First-principles data

Q: What does MACE-MPA-0 (machine-learned potential) give for TiAsH in F-43m (remark: without LO-TO splitting)?
A: The highest-frequency Γ mode without LO–TO splitting is 338 1/cm.

Q: What does r2SCAN give for Ti6CS2 in C2/m?
A: The average Bader volume of Ti is 12.2 Å3, the average Bader volume of C is 13.1 Å3 and the average Bader volume of S is 18.9 Å3.

Q: What does r2SCAN give for Zr2Pt2GaSb in I-42d (for T = 300 K)?
A: The wavenumber below which modes carry 50% of the heat in a polycrystal with 100 nm grains is 77 1/cm and the wavenumber below which modes carry 90% of the heat in a polycrystal with 100 nm grains is 144 1/cm.

Task: estimate the r²SCAN+D3 result for SbSiTe3 in R-3.
Answer: K0 24 GPa

Task: estimate the r²SCAN+rVV10 with HSE06 band edges result for SrHfO3 (010) covered by NaBr (100).
Answer: VBO (NaBr relative to SrHfO3) 1.01 eV and CBO (NaBr relative to SrHfO3) 0.604 eV

Q: What does r2SCAN give for tetragonal barium tungstate (for T = 600 K)?
A: The intragranular κ_lat along the a axis (grain size 100 nm) is 1.3 W m⁻¹ K⁻¹, the b-axis lattice thermal conductivity of a single 100 nm grain is 1.3 W m⁻¹ K⁻¹ and the phonon thermal conductivity in the c direction inside one 100 nm grain is 1.1 W m⁻¹ K⁻¹.

Task: estimate the r2SCAN result for K2TlNpO5 in Immm.
Answer: energy above the ground-state hull 98 meV atom⁻¹, cohesive energy Ec 4.67 eV/atom, calculated density 6.00 g/cm3 and formation energy E_f calculated with spin–orbit coupling (SOC) -2.205 eV/atom

Task: estimate the r²SCAN+D3(BJ) result for HfZrTiS6 in P3m1 (under uniaxial strain of +0.75% in the [11-20] direction) (remark: doubtful).
Answer: lowest zone-center optical phonon frequency (negative if imaginary) 22.83 1/cm

Task: estimate the PBEsol result for PbGe3O8 in P2/m.
Answer: lowest zone-center optical phonon frequency (negative if imaginary) 101.0 1/cm, Tr(κL)/3 at 300 K 12.07 W m⁻¹ K⁻¹ and lattice thermal conductivity (κxx + κyy + κzz)/3 at 300 K with one isotope per element 12.21 W m⁻¹ K⁻¹

Task: estimate the r2SCAN result for Yb4Ni2C5 in Pmm2.
Answer: g(EF) 1.57 per eV per atom

Q: What does r²SCAN+rVV10 give for amorphous Si–Sn–In–Zn–O (10.7 at.% Si, 10.7 at.% Sn, 9.6 at.% In, 5.9 at.% Zn and 63.1 at.% O) (remark: a learned potential made the glass; this method failed its lab check; its conductivities tend to be low)?
A: The Allen-Feldman thermal conductivity at 100 K is 0.396 W m⁻¹ K⁻¹, the Allen-Feldman thermal conductivity at 150 K is 0.512 W m⁻¹ K⁻¹, the Allen-Feldman thermal conductivity at 200 K is 0.588 W m⁻¹ K⁻¹, the Allen-Feldman thermal conductivity at 250 K is 0.641 W m⁻¹ K⁻¹, the Allen-Feldman thermal conductivity at 400 K is 0.724 W m⁻¹ K⁻¹ and the Allen-Feldman thermal conductivity at 500 K is 0.751 W m⁻¹ K⁻¹.

Task: estimate the PBE0 result for In2GaAl2BAs6 in P1 (Cm configuration, 50% heteroatomic pairs) (remark: doubtful: it includes the strain energy of another functional's geometry).
Answer: energy per atom referenced to the Cm-ordered phase with 30% unlike pairs -2.304 meV atom⁻¹

Q: What does r2SCAN give for Cu2AgAu2Al2 in C2/m?
A: The E_form is -0.2 eV/atom.

Task: estimate the r2SCAN result for La4Ru2In in P1.
Answer: plasma frequency 1.22 eV, RMS Fermi velocity 1.60 ×10⁵ m/s, ρλ 57.1 ×10⁻¹⁶ Ω m², ħω_p,min 1.15 eV, plasma frequency along the direction where it is highest 1.28 eV and ρλ product along the best axis 54.5 ×10⁻¹⁶ Ω m²

Task: estimate the r2SCAN result for Y5Co3 in I4/mcm.
Answer: Y 4d orbital occupancy per atom 2.1, centroid of the occupied Y 4d PDOS (EF = 0) -1.58 eV, Co 3d orbital occupancy per atom 7.9 and centroid of the occupied Co 3d PDOS (EF = 0) -1.82 eV

Q: What does r²SCAN+U+rVV10 give for HgCrSbCl6 in P312?
A: The Curie-Weiss temperature θCW is -14 K.

Q: What does PET-MAD-S 1.6 (machine-learned potential) give for HfZrNi4B4 in Cmmm (+1.2% shear strain between [001] and [010])?
A: The ΔE vs. the undeformed cell is 0.658 meV atom⁻¹ and the shear stress τ is 1.808 GPa.

Task: estimate the r2SCAN result for La2BiInO7 in Imma.
Answer: average net Bader charge per La atom 2.18 e, average net Bader charge per Bi atom 2.60 e, average net Bader charge per In atom 1.97 e and average net Bader charge per O atom -1.28 e

Task: estimate the r2SCAN result for Ca2MgSi2 in P4/mbm.
Answer: nearest-neighbour spacing d(Si–Si) 2.38 Å, closest Mg–Si contact distance 2.90 Å and closest Ca–Si contact distance 3.10 Å

Q: What does r2SCAN give for CeIrAl4Si2 in P4/mmm?
A: The theoretical band-gap energy is 0.0 eV.
Experimentally, CeIrAl4Si2 (P4/mmm) has a band gap of 0 eV (a metal, no gap).

Task: estimate the r²SCAN+rVV10 result for Rb2YNpTe4 in P2/m.
Answer: Vzz(Y) 0.60 ×10²¹ V/m² and η of the EFG at Y 0.42

Q: What does r2SCAN give for Sr2CuP2 in C2/m?
A: The stiffness coefficient c11 is 108 GPa, the stiffness coefficient c12 is 23.0 GPa, the stiffness coefficient c13 is 46.0 GPa, the stiffness coefficient c22 is 142 GPa, the stiffness coefficient c23 is 28.5 GPa and the stiffness coefficient c33 is 106 GPa.

Task: estimate the MACE-MPA-0 (machine-learned potential) result for ZrTi2Al2 in P4/mbm.
Answer: lowest zone-center optical phonon frequency (negative if imaginary) 81.71 1/cm

Task: estimate the r²SCAN+SOC result for (NH4)2PO3F·H2O in P21/c.
Answer: r2SCAN Eg w/ SOC 5.64 eV

Q: What does r2SCAN give for Ca2AuGa in P4/mmm (remark: without LO-TO splitting)?
A: The highest-frequency Γ mode without LO–TO splitting is 193 1/cm.

Task: estimate the HSE06 result for K2VOF5 in Cm.
Answer: theoretical smallest valence-to-conduction band separation at the same k-point 4.98 eV and theoretical energy gap including spin-orbit interaction 4.96 eV

Task: estimate the HSE06 result for bromine interstitial migration in bulk 2H-molybdenum disulfide in P63/mmc (1- charge state) (remark: r2SCAN's barrier changed by -0.31 eV from the smaller supercell to the larger, so it may not be converged in the cell's size).
Answer: migration energy for two-dimensional diffusion in the (0 0 1) plane 1.16 eV

Task: estimate the r²SCAN+U result for NdMn3V4O12 in R-3.
Answer: average volume per atom 10 Å³/atom

Q: What does r2SCAN give for YSn in Cmcm (remark: metallic, and in good metals electrons carry most of the heat)?
A: The B/G is 1.86, the longitudinal sound velocity vL is 4.37 km/s, the speed of sound (transverse waves) is 2.45 km/s, the average elastic wave velocity vm is 2.72 km/s, the θD is 268 K and the minimum phonon thermal conductivity is 0.57 W m⁻¹ K⁻¹.

Task: estimate the r2SCAN result for the (100) face of potassium permanganate (KMnO4) in Pnma (outermost layer KO, subsurface O, from the bulk band edges).
Answer: conduction band minimum below the vacuum level 4.8 eV

Task: estimate the optB88-vdW result for ordered LiAl0.5Ga0.5I4 in C2 (under uniaxial strain of +1.5% in the [001] direction).
Answer: theoretical minimum direct band gap 2.681 eV

Task: estimate the r²SCAN+rVV10 result for ZnGa2O4 (100) covered by PbS (100).
Answer: shortest interatomic distance across the interface 2.23 Å and interface dipole -1.36 eV